Computed values

Within r2SCAN+D4, PaON [P4/nmm] is found to have a formation energy of -3.08 eV per atom.

Within DFT-PBEsol, AuZn2Ge [F-43m] is found to have a formation energy of 0.13 eV per atom.

Al4Pa [P4/mmm] was studied in DFT-r2SCAN, where its formation energy equals -0.15 eV per atom.

When Al3Zr (I4/mmm) is measured, the formation enthalpy is -206 kJ/mol (at 298 K, by solution calorimetry). cubic Al3Zr was studied in DFT-r2SCAN, where its formation energy equals -0.50 eV per atom.